DFT-r2SCAN predicts that cubic Ag2O (Pn-3m) has a heat of formation of -0.15 eV/atom. Experimentally, Ag2O (Pn-3m) has a formation enthalpy of -31 kJ/mol (298 K, Kubaschewski thermochemical tables). DFT (LDA) gives IrCsRb$_{2}$Cl$_{6}$ (I4/m) a heat of formation of -1.80 eV/atom. DFT (LDA) predicts that MgCd3SeTe3 (Pmm2) has a heat of formation of -0.54 eV/atom. DFT-r2SCAN gives Ga$_{5}$Ag$_{7}$La (Imm2) a heat of formation of -0.16 eV/atom. DFT-PBEsol predicts that MoSbF$_{6}$ (R$\bar{3}$) has a heat of formation of -2.18 eV/atom. r²SCAN+rVV10 gives Al$_{3}$AuS$_{5}$ (P3m1) (no spin) a heat of formation of -1.00 eV/atom. MACE-MPA-0 (machine-learned potential) predicts that HgCd$_{3}$S$_{2}$Te$_{2}$ (Pm) has a heat of formation of -0.43 eV/atom. DFT-HSE06 gives Al$_{4}$RuSc$_{5}$ (P4/mmm) (remark: doubtful: it includes the strain energy of another functional's geometry) a heat of formation of -0.61 eV/atom.